With r2SCAN, we obtain for Y3As2S (Immm, no. 71) a plasma energy of 4.3 eV, a root mean square Fermi speed of 0.83 ×10⁶ m/s, a coupling weighted logarithmic mean phonon energy of 20 meV, a coupling weighted root mean square phonon energy of 22 meV, a lambda times mean square phonon energy of 110 meV² and a phonon energy below which half of lambda lies of 21 meV.
With r2SCAN, we obtain for anti-NiAs-type RhB a plasma energy (a) of 4.6 eV and a plasma energy (c) of 5.3 eV.
Calculations on PdTe2 (P-3m1, no. 164) with r2SCAN yield a plasma energy of 5.3 eV, a root mean square Fermi speed of 0.75 ×10⁶ m/s, a coupling weighted logarithmic mean phonon energy of 9.7 meV, a coupling weighted root mean square phonon energy of 12 meV, a lambda times mean square phonon energy of 77 meV² and a phonon energy below which half of lambda lies of 10 meV. Experiment gives it a plasma energy of 4.5 eV (roughly, in the basal plane, at a low temperature, from the optical conductivity's spectral weight, on a single crystal).
With PBEsol, we obtain for cubic Laves phase EuRh2 a plasma energy (carriers by spin, majority) of 2.3 eV, a states at Fermi level (carriers by spin, majority) of 1.64 per eV per atom, an electron phonon coupling lambda (carriers by spin, majority) of 0.43, a transport electron phonon coupling (carriers by spin, majority) of 0.53, a plasma energy (carriers by spin, minority) of 3.3 eV and a states at Fermi level (carriers by spin, minority) of 0.24 per eV per atom.
Calculations on Sc5SeS4 (R-3m) with r2SCAN yield a plasma energy (a) of 5.3 eV and a plasma energy (c) of 4.0 eV.
With r2SCAN, we obtain for YAgSb2 (P4/nmm, no. 129) a plasma energy of 4.6 eV, a root mean square Fermi speed of 0.81 ×10⁶ m/s, a coupling weighted logarithmic mean phonon energy of 12 meV, a coupling weighted root mean square phonon energy of 14 meV, a lambda times mean square phonon energy of 65 meV² and a phonon energy below which half of lambda lies of 14 meV.
With r2SCAN, we obtain for Pd5SnSi (P4/mmm) a plasma energy (a) of 3.5 eV and a plasma energy (c) of 3.7 eV.
Calculations on Ti3CAs (Cmcm, no. 63) with r2SCAN yield a plasma energy of 3.1 eV, a root mean square Fermi speed of 0.33 ×10⁶ m/s, a states of both spins at Fermi level of 0.46 per eV per atom, an electron phonon coupling lambda of 0.30, a transport electron phonon coupling of 0.31 and a phonon energy below which half of the transport coupling lies of 31 meV.
With r2SCAN, we obtain for Ta2Nb3Mo2 (R-3m, no. 166) a plasma energy (a) of 6.6 eV and a plasma energy (c) of 6.3 eV.
Calculations on YPdAuSi2 (I-4m2, no. 119) with r2SCAN yield a plasma energy of 5.5 eV, a root mean square Fermi speed of 0.82 ×10⁶ m/s, a states of both spins at Fermi level of 0.30 per eV per atom, an electron phonon coupling lambda of 0.34, a transport electron phonon coupling of 0.35 and a phonon energy below which half of the transport coupling lies of 14 meV.
Calculations on Mn3Co3Si2 (R3m, no. 160) with PBEsol yield a plasma energy (carriers by spin, majority) of 1.9 eV, a states at Fermi level (carriers by spin, majority) of 0.59 per eV per atom, an electron phonon coupling lambda (carriers by spin, majority) of 0.44 and a transport electron phonon coupling (carriers by spin, majority) of 0.45.
Calculations on Cu3Au-type TaIr3 with r2SCAN yield a plasma energy of 5.4 eV, a root mean square Fermi speed of 0.78 ×10⁶ m/s, a states of both spins at Fermi level of 0.27 per eV per atom, an electron phonon coupling lambda of 0.21, a transport electron phonon coupling of 0.20 and a phonon energy below which half of the transport coupling lies of 19 meV.
Calculations on Ho2AlSi2 (Immm) with r2SCAN yield a plasma energy of 4.1 eV, a root mean square Fermi speed of 0.53 ×10⁶ m/s, a states of both spins at Fermi level of 0.45 per eV per atom, an electron phonon coupling lambda of 0.38, a transport electron phonon coupling of 0.38 and a phonon energy below which half of the transport coupling lies of 23 meV.
Calculations on B33 HfNi (Cmcm) with r2SCAN yield a plasma energy (a) of 4.3 eV, a plasma energy (b) of 3.8 eV and a plasma energy (c) of 3.5 eV.
Calculations on Ta4Nb (I4/m) with PBEsol + spin-orbit coupling yield a plasma energy (a) of 7.3 eV and a plasma energy (c) of 8.1 eV.
With r2SCAN, we obtain for KAu5 (P6/mmm, no. 191) a plasma energy (a) of 4.9 eV and a plasma energy (c) of 6.8 eV.
With r2SCAN, we obtain for NbW5 (Cmmm) a plasma energy of 6.9 eV, a root mean square Fermi speed of 0.89 ×10⁶ m/s, a states of both spins at Fermi level of 0.36 per eV per atom, an electron phonon coupling lambda of 0.20, a transport electron phonon coupling of 0.21 and a phonon energy below which half of the transport coupling lies of 21 meV.
Calculations on TaNbMn2 (P4/mmm) with PBEsol + spin-orbit coupling yield a plasma energy of 4.5 eV, a root mean square Fermi speed of 0.62 ×10⁶ m/s, a coupling weighted logarithmic mean phonon energy of 25 meV, a coupling weighted root mean square phonon energy of 28 meV, a lambda times mean square phonon energy of 110 meV² and a phonon energy below which half of lambda lies of 30 meV.
With r2SCAN, we obtain for Y8C3OSe4 (R-3m, no. 166) a plasma energy (a) of 3.6 eV and a plasma energy (c) of 2.9 eV.
With r2SCAN, we obtain for BaIrGe3 (I4mm, no. 107) a plasma energy of 3.9 eV, a root mean square Fermi speed of 0.62 ×10⁶ m/s, a states of both spins at Fermi level of 0.33 per eV per atom, an electron phonon coupling lambda of 0.39, a transport electron phonon coupling of 0.38 and a phonon energy below which half of the transport coupling lies of 14 meV.
Calculations on Ho3Rh9Sn3Si2 (P-62m) with r2SCAN yield a plasma energy of 2.4 eV, a root mean square Fermi speed of 0.45 ×10⁶ m/s, a states of both spins at Fermi level of 0.18 per eV per atom, an electron phonon coupling lambda of 0.20, a transport electron phonon coupling of 0.23 and a phonon energy below which half of the transport coupling lies of 10 meV.
With r2SCAN, we obtain for delafossite CoPtO2 a plasma energy of 4.8 eV, a root mean square Fermi speed of 1.05 ×10⁶ m/s, a states of both spins at Fermi level of 0.08 per eV per atom, an electron phonon coupling lambda of 0.07, a transport electron phonon coupling of 0.08 and a phonon energy below which half of the transport coupling lies of 15 meV.
Calculations on Dy5Ni2Sb (I4/mcm, no. 140) with r2SCAN yield a plasma energy of 2.1 eV, a root mean square Fermi speed of 0.23 ×10⁶ m/s, a coupling weighted logarithmic mean phonon energy of 6.2 meV, a coupling weighted root mean square phonon energy of 8.9 meV, a lambda times mean square phonon energy of 57 meV² and a phonon energy below which half of lambda lies of 6.2 meV.
With r2SCAN, we obtain for FeB-type HfSi (Pnma) a plasma energy (a) of 2.9 eV, a plasma energy (b) of 3.0 eV and a plasma energy (c) of 2.9 eV.